First-principles data

A freestanding sheet of PbHgTe2 (180°-twisted bilayer, Te-on-Te stacking) was studied in rev-vdW-DF2, where its calculated minimum direct band gap equals 0.299 eV.
Within PET-MAD-S 1.6 (machine-learned potential), fcc copper is found to have a volume of 11.5 Å^3/atom. In the lab, it shows a volume of 11.79 Å³/atom (293 K, diffraction).
Within DFT (LDA), RbLuSe2 [R-3m] is found to have a calculated minimum direct band gap of 2.347 eV.
Within DFT-r2SCAN, Au2HgP2 [Cmcm] is found to have a magnetic moment of 0.00 μ_B/atom.
Within DFT-r2SCAN, TlBiO2 [P3_1] is found to have a magnetic moment of 0.00 μ_B/atom.
Within DFT-PBE, a Cl-for-Te substitution (Cl_{Te}) (site 4 of 6) in CdZnTe2 [Pmm2] (Cl doping level: 16.7%) is found to have a calculated widest band gap in the vicinity of the Fermi level of 0.455 eV and a calculated occupied-unoccupied gap of 0.000 eV.
Within r²SCAN+rVV10, CuGe2O5(OH) [Pmn2_1] is found to have a crystal density of 5.89 g cm⁻³, a decomposition energy ΔEd (compound minus competing phases) of 52 meV per atom and an E_coh of 4.59 eV per atom.
Within r²SCAN+U, CoAsO4 [P2_1/c] (without spin polarization) is found to have a volume of 8.9 Å^3/atom.
Within DFT-PBEsol, α-B [R-3m] (-1% biaxial strain in the (0001) plane) (remark: doubtful) is found to have an electron effective mass m* of 1.02 mₑ. As measured, unstrained B (β-rhombohedral, R-3m) has an electron mass of 4.5 m_e.
HgSiSe3 [P4_2/mnm] was studied in r²SCAN+rVV10, where its calculated Kane parameter Ep for the transition across the lowest direct bandgap equals 4.93 eV and its calculated absorption onset relative to the band gap equals 0.29 eV.
BaNi12B6 [R-3m] was studied in DFT-PBE, where its volume equals 10.7 Å^3/atom. In experiments on BaNi12B6 (R-3m), the volume is 10.65 Å³/atom (diffraction).
Within PET-OMAD-S (machine-learned potential), barium hydride nitride [R-3m] is found to have a volume of 23.2 Å^3/atom. Experimentally, it has a volume of 23.97 Å³/atom (293 K, diffraction).
Mo3Ti [Pm-3n] was studied in DFT-r2SCAN, where its volume equals 15.8 Å^3/atom.
GeNbS4 [Pm] was studied in DFT-r2SCAN, where its crystal density equals 3.47 g cm⁻³, its decomposition energy ΔEd (compound minus competing phases) equals 50 meV per atom, its E_coh equals 4.45 eV per atom and its electronic DOS g(EF) equals 0.35 per eV per atom.
Within DFT-PBE, CsCl-type TaMo is found to have a mean density of states in a window of roughly ±0.2 eV centred on EF of 0.581 states/eV per atom, a Fermi velocity averaged over the Fermi surface of 8.093 10⁵ m/s, an unscreened plasma energy averaged over polarisation directions of 8.180 eV and a directionally averaged resistivity–mean free path product of 6.643 10⁻¹⁶ Ω m².
Within DFT-PBEsol, Nb2MoCN2 [P3m1] is found to have a frequency of the lowest Γ-point optical mode (negative values denote imaginary frequencies) of 175.1 cm-1, a basal-plane ρe-ph at 300 K of 24.13 μΩ·cm, a c-axis resistivity due to electron-phonon scattering at 300 K of 68.14 μΩ·cm, an electron-phonon coupling strength λ of 0.178 and an electronic MFP λe (T = 300 K) of 10.22 nm.